Within r²SCAN, YCu3Ga4 in P4/mmm is found to have an interband ε2 (3 eV) of 15 and an interband ε2 (5 eV) of 5.1.

IrInO₄ in P2/c was studied in r²SCAN, where its log moment slope with log volume equals 0.38 and its hydrostatic bulk modulus equals 183 GPa.

Within HSE06, the La₄Ge₃S₁₂ (101̄0) surface in R3c (Ge-terminated, with LaS beneath, from the bulk band edges) is found to have a surface electron affinity of 2.77 eV.

HfBiSbO₆ in P3̄1c was studied in r²SCAN, where its static permittivity equals 34.5.

A vacant Ba site in InBiBa₂Se₅ in Cmc2₁ (site 4a at 0 0.13 0.37) was studied in DD-RSH-CAM (remark: further charges may be stable), where its transition level above valence band (+4/+2) equals 0.16 eV, its transition level below conduction band (+4/+2) equals 1.87 eV, its transition level above valence band (+2/-2) equals 0.74 eV and its transition level below conduction band (+2/-2) equals 1.29 eV.

FeWTi₂ in P4/mmm was studied in r²SCAN, where its absorption of a small sphere in water (400 to 700 nm) equals 13 μm²/μm³ and its absorption of a small sphere in water (700 to 1350 nm) equals 4.5 μm²/μm³.

Ga₂ZnRh₄Y in P4/mmm was studied in r²SCAN, where its states at the Fermi level per eV per atom of its element (Y 4d) equals 0.13, its states at the Fermi level per eV per atom of its element (Rh 4d) equals 0.25, its states at the Fermi level per eV per atom of its element (Zn 3d) equals 0.014, its states at the Fermi level per eV per atom of its element (Ga 4s) equals 0.027 and its states at the Fermi level per eV per atom of its element (Ga 4p) equals 0.11.

CaLaIr in P3m1 was studied in PBEsol, where its density of states within about 0.2 eV of the Fermi level equals 0.436 states/eV per atom, its mean Fermi velocity equals 3.054 10⁵ m/s, its shear modulus (Hill average) equals 11.00 GPa, its Young's modulus (Hill average) equals 29.25 GPa, its elastic constant C11 equals 62.71 GPa and its elastic constant C12 equals 23.77 GPa.

Within r²SCAN, Mg₂B₂O₅ in P2₁/c is found to have a gap slope with pressure of 57.7 meV/GPa, a calculated gap slope with log volume of -7.25 eV, a calculated least direct gap slope with log volume of -7.36 eV and a hydrostatic bulk modulus of 126 GPa.

Sr₂AgNaCl₆ in R3 was studied in r2SCAN+rVV10, where its energy above hull equals 63 meV/atom, its cohesive energy equals 3.87 eV/atom and its density equals 3.12 g/cm³.

Cu₃AsSe₂S₂ in Fmm2 was studied in r²SCAN, where its plasma frequency equals 1.30 eV, its rms Fermi velocity equals 2.90 ×10⁵ m/s, its resistivity times mean free path equals 88.6 ×10⁻¹⁶ Ω m², its lowest plasma frequency equals 1.23 eV, its highest plasma frequency equals 1.40 eV and its resistivity times mean free path along best axis equals 77.0 ×10⁻¹⁶ Ω m².

Within r²SCAN, PuSb₄O₁₂ in Im3̄ is found to have an energy above hull of 3 meV/atom, a cohesive energy of 4.59 eV/atom, a density of 6.97 g/cm³ and a formation energy with spin-orbit coupling of -1.787 eV/atom.

Sr2Au2Sb in C2/m was studied in r2SCAN+rVV10, where its mean Bader charge (Sr) equals 1.42 e, its mean Bader charge (Au) equals -1.04 e and its mean Bader charge (Sb) equals -0.77 e.

Mobile holes (h⁺) in ScNaCl₄ in Pbcn was studied in r2SCAN with spin–orbit coupling (remark: The holes are so heavy that they may hop rather than move in bands, which the calculation assumes), where its highest power factor over relaxation time (600 K) equals 6.5 ×10¹⁰ W/(m K² s) and its highest power factor over relaxation time (900 K) equals 6.6 ×10¹⁰ W/(m K² s).

Zr2Fe3Ni in R-3m was studied in r²SCAN, where its log moment slope with log volume equals 1.27 and its hydrostatic bulk modulus equals 143 GPa.

Within HSE06 with spin–orbit coupling, electron carriers in NbCu₂NaS₄ in Ama2 is found to have a Seebeck coefficient at 600 K (doping 1e+18 per cm³) of -700 μV/K, a Seebeck coefficient at 600 K (doping 1e+19 per cm³) of -502 μV/K, a Seebeck coefficient at 600 K (doping 1e+20 per cm³) of -306 μV/K and a Seebeck coefficient at 600 K (doping 1e+21 per cm³) of -127 μV/K.

In experiments on CuKC2 (P42/mmc), the volume is 22.92 Å³/atom (diffraction). Within PBEsol+D3, CuKC₂ in P4/mmm is found to have a volume of 21.4 Å³/atom.

Within r²SCAN, Sn₃AuSr₃ in C2/m is found to have a bulk modulus of 41 GPa.

Within PBEsol, AlSc₂N₃ in Pmmm (remark: doubtful: the gap is so narrow that the bands may be inverted) is found to have a hole mass (harmonic mean over directions) of 0.286 m_e.

Al₃HfC₃Si in R3m was studied in PBEsol, where its volume equals 12.1 Å³/atom.

Within r²SCAN, Rh₂Ca₄Sr in Ima2 is found to have a volume of 31.4 Å³/atom.

Sr on Hf's site next to Ta on Hf's site in HfO2 in Pca21 was studied in HSE06 (remark: the host may rearrange around Sr_Hf–Ta_Hf(+1)), where its transition level above valence band (+1/-1) equals 1.05 eV and its transition level below conduction band (+1/-1) equals 5.03 eV.

Within PBEsol, Zr6C2O in P42/mnm is found to have a bulk modulus of 170 GPa.

Within r2SCAN+D3(BJ), a neutral vacant Mo site in MoFr₂Cl₆ in Fm3̄m (36-atom cell) is found to have a density of states within about 0.4 eV of the Fermi level of 0.697 states/eV per atom, a spin polarisation near the Fermi level of 68.17 %, a net spin moment of the cell of 2.002 μB and a largest spin moment on one atom of 0.866 μB.